compound  symmetry  case  method  remark  result  measured
C5H9DyN2O8  C2221  -  r²SCAN and r²SCAN+rVV10  -  highest polar LO phonon frequency 3481 cm⁻¹  -
Ti2ZnGa  P4/mmm  -  r²SCAN  -  shortest Ga–Ga distance 2.78 Å; shortest Ti–Ti distance 2.78 Å; shortest Zn–Zn distance 2.78 Å  -
copper(I) chloride-IV  -  -  r²SCAN  -  dE_g/dP 38.2 meV/GPa; calculated change in band gap per unit volumetric strain -2.52 eV; calculated hydrostatic deformation potential of the lowest direct gap (dE/d ln V) -2.52 eV; bulk modulus B 66.0 GPa  CuCl (F-43m): pressure slope of the gap = 18 meV/GPa, bulk modulus = 38.1 GPa (powder, high-pressure neutron diffraction)
Si₁₋ₓSnₓ (x = 0.125)/Ge heterostructure on Si₀.₈₇₅Sn₀.₁₂₅(001)  -  -  HSE06 with spin–orbit coupling  -  conduction-band offset (Ge minus Si₀.₈₇₅Sn₀.₁₂₅) 0.420 eV; valence-band offset (Si₀.₈₇₅Sn₀.₁₂₅ minus Ge) -0.555 eV; calculated band gap Eg of Si₀.₈₇₅Sn₀.₁₂₅ 0.829 eV; calculated band gap Eg of Ge 0.694 eV  -
Sc₅TeSe₅  C2/m, no. 12  (101) surface  r²SCAN  -  surface energy σ 0.46 J/m2  -
Ca2ZnO3  P-3m1  -  r²SCAN  -  lowest optical phonon frequency at Γ (imaginary shown as negative) 84.87 cm⁻¹; one-third of the trace of the high-frequency dielectric tensor 3.926; zero-frequency electronic refractive index (directional average) 1.981  -
Ca₅Ge₃O₁₁  P-1, no. 2  interstitial H atom (Hᵢ), in the growth that favours it most  r²SCAN with HSE06 band edges  -  formation energy (charge +1, Fermi level at VBM) -2.15 eV; formation energy (charge -1, Fermi level at VBM) 5.00 eV  -
(CuₓAg₁₋ₓ)₂O (x = 0.75)  Pn-3m, no. 224  random substitutional alloy  r²SCAN  -  volume per atom 13.9 A^3/atom  -
Au₂ScCa₂  P4/mbm, no. 127  -  r²SCAN  -  Ca 3d partial density of states at the Fermi level per eV per Ca atom 0.39; Sc 3d partial density of states at the Fermi level per eV per Sc atom 1.41; Au 5d partial density of states at the Fermi level per eV per Au atom 0.051  -
a-Se-Te-Ga (32 at.% Te and 13 at.% Ga, balance Se)  -  -  r²SCAN+rVV10  a learned potential made the glass  specific heat capacity in the harmonic approximation at 100 K 0.201 J g⁻¹ K⁻¹; specific heat capacity in the harmonic approximation at 150 K 0.232 J g⁻¹ K⁻¹; specific heat capacity in the harmonic approximation at 200 K 0.246 J g⁻¹ K⁻¹; specific heat capacity in the harmonic approximation at 250 K 0.253 J g⁻¹ K⁻¹; specific heat capacity in the harmonic approximation at 300 K 0.257 J g⁻¹ K⁻¹; specific heat capacity in the harmonic approximation at 400 K 0.261 J g⁻¹ K⁻¹  -
Ta₂Co₄O₉  P-3c1, no. 165  -  r²SCAN+U  -  energy above hull (E_hull) 3 meV atom⁻¹; mass density 7.50 g cm⁻³; formation enthalpy with spin-orbit coupling -2.178 eV atom⁻¹  -
La₂SrTe₂F₄  I4/mmm, no. 139  -  r²SCAN+D3(BJ)  -  lowest optical phonon frequency at Γ (imaginary shown as negative) 63.37 cm⁻¹  -